SCAN run on nickelous carbonate (space group #167), uniaxial strain ∥ [11̄00]: +2% (remark: not the ground state) finished: largest spin moment on one atom = 1.719 μB [experiment: NiCO3 (R-3c): ordered moment 1.9 μB (for Ni, at 4.5 K, by neutron diffraction, on a powder)]